DFT results

r²SCAN gives AlGaMg in P-6m2 a formation enthalpy of -0.04 eV per atom.

r2SCAN+rVV10 gives AlCl6KPb in P312 an Al–Cl nearest-neighbor distance of 2.34 Å, a Pb–Cl nearest-neighbor distance of 2.87 Å and a K–Cl nearest-neighbor distance of 3.10 Å.

MACE-MPA-0 (machine-learned potential) gives CuOSc3 in Cmcm an arithmetic mean of the Voigt and Reuss shear moduli of 38.41 GPa, an E_VRH of 101.9 GPa, a ν_H of 0.327, an isotropic aggregate V_P of 5.836 km/s, a shear sound speed (polycrystalline) of 2.958 km/s and a θ_D from elastic constants of 390.0 K.

rev-vdW-DF2 predicts that Nb2PtS6 in P-1 (Cm configuration) has a DOS near E_F (about ±0.4 eV) of 0.451 states/eV per atom and an energy relative to the ordered C2/m structure of 0.002 meV atom⁻¹.

r²SCAN gives GaO40Sc15Sr16 in Cm a formation enthalpy of -3.37 eV per atom.

r²SCAN predicts that HfNiAl in P-62m has a density of 9.48 g/cm^3, an energy above the convex hull of competing phases of -66 meV atom⁻¹, an energy of cohesion of 5.54 eV per atom and a density of states at the Fermi energy of 0.33 per eV per atom.

AM05 gives magnesium-site copper (10-fold site) in Mg5PtY in Cmcm (1 of 30 replaced) (remark: doubtful: it includes the strain energy of another functional's geometry) a substitution energy E_sub of 0.42 eV.

r2SCAN+rVV10 shifted to the HSE06 gap predicts that SnS in P4/nmm has a refractive index n (λ → ∞) of 3.59, an ion-clamped dielectric constant of 12.9, a refractive index n (λ = 589 nm) of 4.59, a birefringence Δn at long wavelengths of 0.502, a birefringence value (Δn) at λ = 589 nm of 1.417 and an optical absorption edge at 1 μm⁻¹ (direct transitions only) of 1.12 eV. As measured, SnS (Pnma) has an electronic permittivity of 14 (single crystal, along c, 300 K, oscillator fit to polarised far-infrared reflectivity). As measured, SnS (orthorhombic) has a refractive index of 3.6 (single crystal, infrared, extrapolated to zero wavelength, excluding lattice and free-carrier parts, infrared reflection).

r²SCAN gives Fe2TaSn in Fm-3m a density of electronic states at ε_F of 0.31 per eV per atom.

r2SCAN + spin-orbit coupling predicts that holes in GaNb3O9 in Pmc21 has a thermopower at 900 K for a doping level of 1e+18 cm⁻³ of 813 uV/K, a thermopower at 900 K for a doping level of 1e+19 cm⁻³ of 615 uV/K, a thermopower at 900 K for a doping level of 1e+20 cm⁻³ of 417 uV/K and a thermopower at 900 K for a doping level of 1e+21 cm⁻³ of 222 uV/K.

r2SCAN shifted to the HSE06 gap gives O24P6SbTa3 in R3 an optical absorption edge at 1 μm⁻¹ (direct transitions only) of 3.64 eV, a theoretical absorption onset energy minus bandgap of 0.06 eV, an optical absorption edge at 10 μm⁻¹ (direct transitions only) of 4.27 eV, an α at 589 nm (direct transitions only) of 0.00 per μm and a maximum theoretical PV efficiency for a 0.5-micrometer-thick absorber (direct absorption only) of 0.8 %.

r²SCAN gives CaCl2N2Sr3 in Cm a mean Bader atomic volume of strontium of 18.6 Å³, a mean Bader atomic volume of calcium of 14.0 Å³, a mean Bader atomic volume of nitrogen of 22.3 Å³ and a mean Bader atomic volume of chlorine of 30.9 Å³.

r²SCAN gives AlAuPd in P-62m an elastic stiffness C11 of 234 GPa, an elastic stiffness C12 of 121 GPa, an elastic stiffness C13 of 147 GPa, an elastic stiffness C33 of 151 GPa and an elastic stiffness C44 of 79.8 GPa.

HSE gives Ag2Cs3F9Na in P-3m1 a theoretical smallest direct gap of 1.08 eV.

r²SCAN gives Fe7C3 in P63mc a saturation magnetization of 1.90 T and a spin polarisation at the Fermi level of -51 %.

r²SCAN gives IrPdScSn in F-43m a shear modulus μ of 35.5 GPa, a Young's modulus E of 99.5 GPa, a Poisson ratio of 0.40, a density of 11.2 g/cm^3, a bulk modulus under hydrostatic loading of 166 GPa and an A^U of 7.3.